DFT results

KO2RbTl2 (Cm, monoclinic), at T = 300 K by r²SCAN → lattice thermal conductivity along the a axis 0.89 W m⁻¹ K⁻¹, κ_lat (b axis) 2.6 W m⁻¹ K⁻¹, lattice thermal conductivity along [001] 1.4 W m⁻¹ K⁻¹
YSc2AlN4 (Pm) by SevenNet-l3i5 (machine-learned potential) → ΔE_f -1.6 eV atom⁻¹
CuF6Mn (R-3, rhombohedral) by r2SCAN+U → Pugh ratio (K/G) 1.37, longitudinal speed of sound 4.35 km/s, shear-wave speed c_s 2.65 km/s, average elastic wave velocity v_m 2.92 km/s, Debye temperature θ_D 386 K, minimum phonon thermal conductivity 1.1 W m⁻¹ K⁻¹
potassium tetrachlorozincate (Pna21, orthorhombic) by r2SCAN and r2SCAN+rVV10 → index of refraction for a-polarized light 1.602, n_b 1.574, n_c 1.592
amorphous Al2O3, As on Al's site, mean over sites by r²SCAN (remark: the same calculation in HSE06 failed its lab check; a learned potential made the glass) → ε(2+/+) − E_v 1.52 eV, ε(+/0) − E_v 0.99 eV, ε(0/-) − E_v 3.69 eV, ε(2+/0) − E_v 1.25 eV
Bi2ClInS4 (C2/m, monoclinic) by r2SCAN+rVV10 → elastic tensor component C46 2.9 GPa
CrSbSe (P213, cubic), at T = 600 K by r²SCAN → third-order force as a percentage of the second-order force for classical thermal displacements 24, percent of heat-carrying phonon scattering due to four-phonon processes 8, coherence contribution to lattice thermal conductivity in percent 2
germanium telluride (Cmc21, orthorhombic), (010) facet by r2SCAN+D4 → surface IP 4.5 eV
As4Cu2Pd2Ti3 (Pm, monoclinic) by HSE → largest absolute integrated magnetization in any Ti atomic sphere 0.68 Bohr magnetons
Bi2ILuO4 (P4/mmm, tetragonal) by r²SCAN → Pugh ratio (K/G) 1.75, longitudinal speed of sound 3.85 km/s, shear-wave speed c_s 2.19 km/s, average elastic wave velocity v_m 2.43 km/s, Debye temperature θ_D 276 K, minimum phonon thermal conductivity 0.66 W m⁻¹ K⁻¹
C2/m TaSb2(20-1) on Imma Zn2SnO4(010) [spinel (110)] by r2SCAN+rVV10 (remark: this method failed a lab check: work of separation) → work of interfacial separation 1.29 J/m^2
ZrCrGe (Pnma) by r²SCAN → mean atoms-in-molecules (AIM) charge on Zr 1.38 e, mean atoms-in-molecules (AIM) charge on Cr 0.30 e, mean atoms-in-molecules (AIM) charge on Ge -1.68 e
Al4CuPdSc2 (Amm2, orthorhombic) by r²SCAN → bare Drude plasma energy 3.25 eV, minimum unscreened plasma energy over polarizations 2.16 eV, lowest plasmon energy 15.31 eV, plasmonic quality factor −ε_1/ε_2 at 633 nm 0.12, α_s (opaque sample) 43 %, visible light transmittance of a 10 nm film 23 %
HfNb2Si2 (P4/mbm, tetragonal) by PET-OMat-S (machine-learned potential) → G_VRH 100.2 GPa, polycrystalline Young's modulus (Hill) 251.8 GPa, c11 316.3 GPa, c12 97.26 GPa, c13 110.6 GPa, c33 285.0 GPa
AlMoNbTi (P4mm, tetragonal) by r²SCAN → reflectance at a wavelength of 450 nm 56 %, reflectance at a wavelength of 550 nm 61 %, reflectance at a wavelength of 633 nm 59 %, reflectance at a wavelength of 650 nm 58 %
Pt2Se3Tl (P-3m1, trigonal) by HSE06 with spin–orbit coupling → intrinsic S at 600 K 29 uV/K, intrinsic S at 900 K 32 uV/K
ClF5NRe (P21/m, monoclinic) by r2SCAN+rVV10 → elastic tensor component C11 32.1 GPa, elastic tensor component C12 2.7 GPa, elastic tensor component C13 23.6 GPa, elastic tensor component C22 33.6 GPa, elastic tensor component C23 1.6 GPa, elastic tensor component C33 46.7 GPa
Bi2K3ScSe6 (C2/m, monoclinic) by r2SCAN shifted to the HSE06 gap with spin–orbit coupling → index of refraction at 589 nm for light polarized perpendicular to the ab-plane 3.23, refractive index for 589 nm light polarised parallel to the a-axis 4.86, refractive index along the b axis at 589 nm 4.90
B20 manganese monosilicide by GGA-PBEsol → volume 11 Å³ per atom [lab value: volume 11.82 Å³/atom (diffraction)]
Li6O7Pd2 (P-1, triclinic) by r²SCAN → volume 9 Å³ per atom
GaPt6Sb (P4/mmm, tetragonal) by r²SCAN → volume 16 Å³ per atom
C3Cr2Nb2 (C2/m, monoclinic), (100) facet, terminated by C over Nb by r²SCAN → WF 5.4 eV
AgCaCuSb2Sr3 (Pmm2, orthorhombic), superlattice with 1/1 periodicity by MACE-MPA-0 (machine-learned potential) → bulk modulus K 31 GPa
barium metaniobate (Cm, monoclinic) by r²SCAN → mass density 5.35 g/cm³, ΔE vs. competing phases 60 meV/atom, cohesive energy 6.61 eV atom⁻¹ [lab value: BaNb2O6 (orthorhombic): density 5.44 g/cm³ (298 K)]